Crystal & Space group & System & measured & Theory & Remark & Result \\
\hline
Sr2YBiO6 & C2/m, no. 12 & - & - & r²SCAN & - & hole effective mass at 14° from the a axis 1.5 m0; m* of holes at 14° from the normal to (001) 3.1 m0; hole mass along the b-axis 4.2 m0 \\
NiCoIr2O6 & P21/m, no. 11 & - & - & r2SCAN+U & - & net magnetic moment μ 0.0 μ_B/atom \\
Ti4NiZn5 & P4/mmm, no. 123 & - & - & r²SCAN & - & G-modulus 62.1 GPa; elastic modulus (E) 159 GPa; ν 0.28; theoretical density 6.56 g/cm3; bulk modulus B 122 GPa; Ranganathan–Ostoja-Starzewski anisotropy index 2.2 \\
Sc5Co & Cmcm, no. 63 & double counting: fixed, bands: r2scan, kelvin: 600 & - & r2SCAN+DMFT at 600 K with a fixed double counting & - & spectral weight on magnetic ions normalised to the total at the poorer edge of the DMFT energy gap, assigned 0 if there is no gap or a broad band sets it 0.00 % \\
Cr5Se8 & C2/m, no. 12 & - & - & optB88-vdW & - & mean atomic volume 20 Å³/atom \\
Ti4FeSb2 & I4/mcm, no. 140 & - & - & r²SCAN & - & density of states at the Fermi energy 0.56 per eV per atom \\
BaMgMoF7 & P21/c, no. 14 & - & - & r2SCAN+U shifted to the HSE06 gap & - & n_∞ 1.59; ε_∞ 2.52; refractive index at 589 nm 1.60; long-wavelength birefringence 0.012; 589 nm birefringence 0.013; Abbe value 62 \\
NiRh2Ir & C2/m, no. 12 & - & - & r²SCAN & - & largest magnetic moment from the spin density integrated over an atomic sphere 0.65 μ_B \\
Gd2Mn2Si5Ge & Amm2 & - & - & r²SCAN & - & net magnetic moment μ 1.6 μ_B/atom \\
AgCrSe2 & R3m, no. 160 & - & mean speed of sound = 2.003 km/s (295 K, Debye average of pulse-echo speeds of sound) & r²SCAN & - & Debye average elastic wave velocity (v_m) 2.27 km/s; maximum sound velocity over all directions 4.82 km/s; min. single-crystal sound speed (all directions) 1.63 km/s; characteristic acoustic impedance of the polycrystalline material 25.6 MRayl; minimum lattice thermal conductivity at 300 K (Cahill model) 0.56 W m⁻¹ K⁻¹ \\
Al2Si2O7 & P21/m, no. 11 & - & - & AM05 & - & hole effective mass m_h* harmonically averaged over directions 1.895 m0 \\
YAgSe2 & P212121, no. 19 & (0 0 1) slab, 20.4 Å thick film & - & PBEsol & - & surface formation energy 0.5 J/m^2 \\
K2CuC2O6 & Fdd2 & at 6 GPa & - & PBEsol & - & maximum site-projected spin moment 0.588 μ_B \\
MnCoGe4 & I4/m, no. 87 & - & - & r²SCAN & - & theoretical density 7.40 g/cm3; decomposition energy ΔE_d (compound minus competing phases) 163 meV atom⁻¹; cohesive energy per atom 3.87 eV per atom; Fermi-level density of states 0.23 per eV per atom \\
Ag2AlBSe4 & I-4, no. 82 & - & - & r²SCAN & - & bulk-to-shear modulus ratio 3.79; P-wave velocity V_P 4.11 km/s; shear-wave speed c_s 1.82 km/s; Debye velocity 2.05 km/s; Debye temperature θ_D 218 K; κ_min 0.55 W m⁻¹ K⁻¹ \\
Mn2N & C2/m & - & - & r²SCAN & - & single-crystal elastic constant C46 -4.4 GPa \\
Ba2ZnSb2(010) on a Lu2O3(100) substrate & - & - & - & r2SCAN+rVV10 with HSE06 band edges & - & valence band offset E_v(film) − E_v(substrate) 3.87 eV; conduction band offset E_c(film) − E_c(substrate) -1.23 eV \\
MnCu2Zn & P4/mmm, no. 123 & biaxially strained by -1% in the (001) plane & - & MACE-MPA-0 (machine-learned potential) & doubtful: it relaxed to a cell whose proportions differ from the given one's by over 8% & energy difference ΔE with respect to the unstrained lattice 0.190 meV atom⁻¹; ⟨σ_∥⟩ (tension positive) -0.239 GPa \\
C2H5ClN4 & P21/c, no. 14 & - & - & r2SCAN+rVV10 & - & effective mass of electrons along the crystallographic c axis 5.0 m0; electron m* (∥ b) 6.7 m0 \\
Ca4PtZn & C2/c & - & - & r²SCAN & - & N(E_F) with SOC 0.65 per eV per atom; E_coh (SOC) 2.93 eV per atom \\
HgC4N2H4Br2 & Imma, no. 74 & - & - & r2SCAN+rVV10 & - & bulk-to-shear modulus ratio 3.22; P-wave velocity V_P 2.46 km/s; shear-wave speed c_s 1.15 km/s; Debye velocity 1.30 km/s; Debye temperature θ_D 160 K; κ_min 0.46 W m⁻¹ K⁻¹ \\
Hf4ZrZn & P4/mmm & - & - & r²SCAN & - & zirconium electric field gradient (V_zz) -2.13 ×10²¹ V/m²; η_Q(Zr) 0.00; Zr quadrupolar coupling magnitude 9.05 MHz; Zr NQR frequency ν_NQR (highest line) 2.71 MHz; zinc electric field gradient (V_zz) -1.73 ×10²¹ V/m²; η_Q(Zn) 0.00 \\
Mo3Ru4Zn & R-3m, no. 166 & - & - & r²SCAN & doubtful: the cell is unstable against strain in DFT & elastic stiffness constant C11 402.1 GPa; elastic stiffness constant C12 258.4 GPa; elastic stiffness constant C13 179.9 GPa; elastic stiffness constant C33 434.4 GPa; elastic stiffness constant C44 -105.8 GPa \\
BaMg2Sn2 & P4/nmm & - & - & r²SCAN & - & B_0 41 GPa \\
Sc2Cu2Ge3 & Cmcm, no. 63 & - & - & r²SCAN & - & real part of the dielectric function at 633 nm 8.2; absorptive part ε_2 of the complex permittivity for 633 nm light 22 \\
Mn2FePd5 & I4/mmm & - & - & r²SCAN & - & average Bader charge of Mn 0.89 e; average Bader charge of Fe 0.58 e; average Bader charge of Pd -0.47 e \\
pyrophanite (TiMnO3) & - & - & - & PBEsol & not the ground state & lowest optical-branch frequency at the BZ center (negative for an imaginary mode) 157.7 cm^-1 \\
Rb5I4Br & I4/mmm & - & - & r2SCAN+rVV10 & - & electron DOS mass m_de 0.36 m0; CB effective density of states at 300 K 5.5e+18 per cm³; gap to the next-higher conduction band 0.53 eV; effective hole mass 2.6 m0; hole density-of-states effective mass 3.9 m0; valence band effective density of states N_v at 300 K 2e+20 per cm³ \\
HfZr14Nb & Amm2, no. 38 & - & - & r²SCAN & - & minimum Zr–Nb interatomic distance 3.12 angstrom; minimum Hf–Zr interatomic distance 3.15 angstrom; shortest Zr–Zr bond length 3.15 angstrom \\
CdC6O4Cl2·3H2O & C2/c & - & - & r2SCAN with spin–orbit coupling & The undoped crystal's own electrons and holes change the coefficient by 10 μV/K or more up to 10¹⁸ per cm³ at 900 K, and the second set's often at heavier doping and lower temperature too. Those values hang on the gap, and on giving electrons and holes the same relaxation time. r2SCAN usually makes a gap too narrow. HSE06 gives these bands a gap of 2.11 eV; The holes are so heavy that they may hop rather than move in bands, which the calculation assumes & thermopower of the undoped material at 900 K assuming DOS-proportional scattering 437 μV/K \\
Y2IrAuAl4 & Amm2, no. 38 & - & - & r²SCAN & - & average Bader charge of Y 1.66 e; average Bader charge of Ir -4.34 e; average Bader charge of Au -3.42 e; average Bader charge of Al 1.11 e \\
La2WO6 & P212121 & - & - & HSE06 & - & static k value 21 \\